DFT results

Within r²SCAN, Ti₃Ni₅ (space group Ibam) is found to have an energy above hull of 42 meV/atom, a cohesive energy of 5.06 eV/atom, a states at Fermi level of 0.59 per eV per atom, an unenhanced Sommerfeld coefficient of 11.12 mJ/(mol K²) and a density of 7.32 g/cm³. Within r²SCAN, Nb₂VMo₈ (space group P1) is found to have an energy above hull of 32 meV/atom, a cohesive energy of 5.76 eV/atom, a states at Fermi level of 0.50 per eV per atom, an unenhanced Sommerfeld coefficient of 13.0 mJ/(mol K²) and a density of 9.60 g/cm³. Within PBEsol+DMFT, MnGaAl₃ (space group Imma) (+1.5% biaxial strain in the (001) plane, other dimensions held) is found to have an electronic heat capacity coefficient γ of 12.325 mJ/(mol K²). NiPdSi4 (space group P4/mmm) was studied in PBEsol+DMFT, where its electronic heat capacity coefficient γ equals 4.506 mJ/(mol K²). Sc3Zr2N4 (space group C2/m) was studied in r²SCAN, where its energy above hull equals 65 meV/atom, its cohesive energy equals 6.60 eV/atom, its states at Fermi level equals 0.29 per eV per atom, its unenhanced Sommerfeld coefficient equals 6.03 mJ/(mol K²) and its density equals 5.27 g/cm³. VCrC₂ (space group R3̄m) was studied in r²SCAN, where its energy above hull equals 93 meV/atom, its cohesive energy equals 6.06 eV/atom, its states at Fermi level equals 0.31 per eV per atom, its unenhanced Sommerfeld coefficient equals 2.88 mJ/(mol K²) and its density equals 5.93 g/cm³. Within r²SCAN, Pd₁₃Zn₂ (space group P1̄) is found to have an energy above hull of 14 meV/atom, a cohesive energy of 3.93 eV/atom, a states at Fermi level of 1.15 per eV per atom, an unenhanced Sommerfeld coefficient of 40.8 mJ/(mol K²) and a density of 11.39 g/cm³. Within r²SCAN, Sr₃Ga₄ (space group Immm) is found to have an energy above hull of 13 meV/atom, a cohesive energy of 2.92 eV/atom, a states at Fermi level of 0.59 per eV per atom, an unenhanced Sommerfeld coefficient of 9.80 mJ/(mol K²) and a density of 4.46 g/cm³. Ti₄CoZn₃ (space group P4/mmm) was studied in PBEsol+DMFT, where its electronic heat capacity coefficient γ equals 16.056 mJ/(mol K²). Within r2SCAN+rVV10, ZnAs2O4 (space group P21/c) is found to have an isochoric heat capacity (50 K) of 30.1 J/(mol K), an isochoric heat capacity (100 K) of 64.4 J/(mol K), an isochoric heat capacity (200 K) of 108.5 J/(mol K), an isochoric heat capacity (298 K) of 133.7 J/(mol K), an isochoric heat capacity (600 K) of 161.7 J/(mol K) and an isochoric heat capacity (1000 K) of 169.4 J/(mol K). Within r²SCAN, La₄Mn₃RuSi₄ (space group P4̄m2) is found to have an energy above hull of 25 meV/atom, a cohesive energy of 4.84 eV/atom, a states at Fermi level of 0.54 per eV per atom, an unenhanced Sommerfeld coefficient of 15.4 mJ/(mol K²) and a density of 5.94 g/cm³. Within r²SCAN, cubic ZnIn₂S₄ (space group Fd3̄m) is found to have an isochoric heat capacity (50 K) of 43.4 J/(mol K), an isochoric heat capacity (100 K) of 96.6 J/(mol K), an isochoric heat capacity (200 K) of 145.6 J/(mol K), an isochoric heat capacity (298 K) of 160.3 J/(mol K), an isochoric heat capacity (600 K) of 170.8 J/(mol K) and an isochoric heat capacity (1000 K) of 172.9 J/(mol K). Mn₂FeF₈ (space group I4̄2m) was studied in r2SCAN+U, where its energy above hull equals 66 meV/atom, its states at Fermi level equals 0.15 per eV per atom, its unenhanced Sommerfeld coefficient equals 3.8 mJ/(mol K²) and its density equals 4.27 g/cm³. Within r2SCAN+rVV10, SnGeTe2 (space group Pm) is found to have a vibrational entropy (50 K) of 37.2 J/(mol K), a vibrational entropy (100 K) of 87.6 J/(mol K), a vibrational entropy (200 K) of 151.2 J/(mol K), a vibrational entropy (298 K) of 190.0 J/(mol K), a vibrational entropy (600 K) of 258.8 J/(mol K) and a vibrational entropy (1000 K) of 310.0 J/(mol K). Ag3Se2 (space group P-421m) was studied in r²SCAN, where its energy above hull equals 50 meV/atom, its cohesive energy equals 2.81 eV/atom, its states at Fermi level equals 0.92 per eV per atom, its unenhanced Sommerfeld coefficient equals 10.85 mJ/(mol K²) and its density equals 6.94 g/cm³. V₃Co₂₀B₆ (space group Fm3̄m) was studied in r²SCAN, where its isochoric heat capacity (50 K) equals 70 J/(mol K), its isochoric heat capacity (100 K) equals 276 J/(mol K), its isochoric heat capacity (200 K) equals 510 J/(mol K), its isochoric heat capacity (298 K) equals 606 J/(mol K), its isochoric heat capacity (600 K) equals 690 J/(mol K) and its isochoric heat capacity (1000 K) equals 710 J/(mol K). Within r²SCAN, Na₂CeTiS₄ (space group P2/m) is found to have an energy above hull of 73 meV/atom, a cohesive energy of 4.60 eV/atom, a states at Fermi level of 0.40 per eV per atom, an unenhanced Sommerfeld coefficient of 7.44 mJ/(mol K²) and a density of 3.45 g/cm³. Within r²SCAN, TiNi₄Ga₃ (space group P4/mmm) is found to have an energy above hull of 35 meV/atom, a cohesive energy of 4.42 eV/atom, a states at Fermi level of 0.54 per eV per atom, an unenhanced Sommerfeld coefficient of 10.16 mJ/(mol K²) and a density of 8.36 g/cm³. CaHf₄N₅ (space group R3̄m) was studied in r²SCAN, where its energy above hull equals 18 meV/atom, its cohesive energy equals 7.01 eV/atom, its states at Fermi level equals 0.25 per eV per atom, its unenhanced Sommerfeld coefficient equals 5.9 mJ/(mol K²), its density equals 11.31 g/cm³ and its formation energy with spin-orbit coupling equals -1.861 eV/atom. Within r²SCAN, ordered Cd₀.₅Zn₀.₅Se₀.₅S₀.₅ (space group P3m1) is found to have a vibrational entropy (50 K) of 11.8 J/(mol K), a vibrational entropy (100 K) of 28.8 J/(mol K), a vibrational entropy (200 K) of 55.8 J/(mol K), a vibrational entropy (298 K) of 74.0 J/(mol K), a vibrational entropy (600 K) of 107.8 J/(mol K) and a vibrational entropy (1000 K) of 133.0 J/(mol K). Within PBEsol+DMFT, Nb8Mn (space group I4/mmm) is found to have an electronic heat capacity coefficient γ of 30.645 mJ/(mol K²). LaRuGe (space group P6₃/mmc) was studied in PBEsol+DMFT, where its electronic heat capacity coefficient γ equals 5.850 mJ/(mol K²). Hf₃SnO₈ (space group P4̄3m) was studied in GGA-PBEsol, where its lowest optical phonon at the zone centre (negative if imaginary) equals 115.2 cm⁻¹, its mean linear thermal expansion coefficient at 300 K equals 7.266 10⁻⁶/K, its mean Grüneisen parameter at 300 K equals 1.802, its heat capacity at constant pressure at 300 K equals 229.8 J/(mol K) and its entropy at 298.15 K equals 233.3 J/(mol K). Experimentally, Hf3SnO8 (alloy, Pbcn) has a linear thermal expansion coefficient of 4 10⁻⁶/K (303 to 1073 K, approximate mean over 30 to 800 degC). Within GGA-PBEsol, ScS (space group P6₃/mmc) is found to have a lowest optical phonon at the zone centre (negative if imaginary) of 211.0 cm⁻¹, a mean linear thermal expansion coefficient at 300 K of 10.31 10⁻⁶/K, a thermal expansion coefficient across the c axis at 300 K of 10.57 10⁻⁶/K, a thermal expansion coefficient along the c axis at 300 K of 9.781 10⁻⁶/K, a mean Grüneisen parameter at 300 K of 1.531 and a heat capacity at constant pressure at 300 K of 46.02 J/(mol K). Pd3ScO6 (space group Cmmm) was studied in r²SCAN, where its energy above hull equals 41 meV/atom, its cohesive energy equals 4.67 eV/atom, its states at Fermi level equals 0.26 per eV per atom, its unenhanced Sommerfeld coefficient equals 6.1 mJ/(mol K²) and its density equals 6.71 g/cm³. Within r²SCAN, URhGa (space group P6̄2m) is found to have an energy above hull of 0.0 meV/atom, a cohesive energy of 5.27 eV/atom, a states at Fermi level of 0.78 per eV per atom, an unenhanced Sommerfeld coefficient of 5.49 mJ/(mol K²), a density of 12.11 g/cm³ and a formation energy with spin-orbit coupling of -0.717 eV/atom. Experiment gives it a Sommerfeld coefficient of 39.9 mJ/(mol K²) (Fe2P type). Within r2SCAN+rVV10, harmonic, at constant volume, CdTe2 (space group Pa-3) (element: Te) is found to have a harmonic heat capacity at 298 K by r2SCAN of 73.5 J/(mol K). NbRh₂Zn (space group Immm) was studied in PBEsol+DMFT, where its electronic heat capacity coefficient γ equals 7.812 mJ/(mol K²). Within r²SCAN, Sn(SO₃)₂ (space group P2₁/c) is found to have an isochoric heat capacity (50 K) of 31.5 J/(mol K), an isochoric heat capacity (100 K) of 71.1 J/(mol K), an isochoric heat capacity (200 K) of 122.4 J/(mol K), an isochoric heat capacity (298 K) of 153.9 J/(mol K), an isochoric heat capacity (600 K) of 198.0 J/(mol K) and an isochoric heat capacity (1000 K) of 214.2 J/(mol K). Within r²SCAN, Sc₂CuZn (space group Cmcm) is found to have an energy above hull of 3 meV/atom, a cohesive energy of 3.69 eV/atom, a states at Fermi level of 0.50 per eV per atom, an unenhanced Sommerfeld coefficient of 4.72 mJ/(mol K²) and a density of 5.14 g/cm³. Within PBEsol+DMFT, ScCrIr₆ (space group P4/mmm) (on the lattice of TiCrIr6) is found to have an electronic heat capacity coefficient γ of 12.456 mJ/(mol K²). BaY₂SnSe₆ (space group C2/m) was studied in PET-MAD, harmonic, on a structure that the potential relaxed and DFT didn't, where its ratio of the lowest phonon gap's upper edge to its lower (1 if there is no gap) by a learned potential equals 1.1, its zero-point energy by a learned potential equals 23.7 meV per atom and its vibrational entropy at 298 K by a learned potential equals 396 J/(mol K).